First-principles data

[r²SCAN] B2AsP [R3m, #160]: calculated Kane energy of the transition across the least direct gap = 0.62 eV
[PBEsol] ZrNbSi [P3m1, #156]: resistivity times mean free path, ρλ (mean over directions) = 12.44 10⁻¹⁶ Ω m², resistivity times mean free path, ρλ (in the basal plane) = 10.56 10⁻¹⁶ Ω m², resistivity times mean free path, ρλ (along c) = 19.33 10⁻¹⁶ Ω m², Poisson's ratio (Hill average) = 0.377, longitudinal speed of sound in a polycrystal = 5.284 km/s, transverse speed of sound in a polycrystal = 2.345 km/s
[r2SCAN+U] NaCoFeO4 [Pc, #7]: volume = 11 Å³/atom
[PET-OMat-S+D3(BJ) (machine-learned potential)] zirconium chloronitride (ZrNCl) [R-3m, #166], 2D sheet, 1-layer slab: cleavage energy = 0.3 J/m2
[r²SCAN] PbScO2F [P4/mmm]: electronic permittivity = 5.79, lowest optical vibration = -185 cm⁻¹, highest vibration at Γ, with the longitudinal shift = 634 cm⁻¹, largest principal refractive index = 2.46, largest principal Born charge of Sc = 4.54 e
[r²SCAN] C15 ScNi2: volume = 13 Å³/atom [experiment: volume 13.72 Å³/atom (diffraction)]
[PBE+D3(BJ)] zinc-blende aluminium arsenide [F-43m, #216], uniaxially strained by -0.5% along [001]: volume = 23 Å³/atom [experiment: unstrained AlAs (F-43m): volume 22.67 Å³/atom (diffraction)]
[r2SCAN+rVV10] BeGa2I4 [P1, #1]: volume = 37 Å³/atom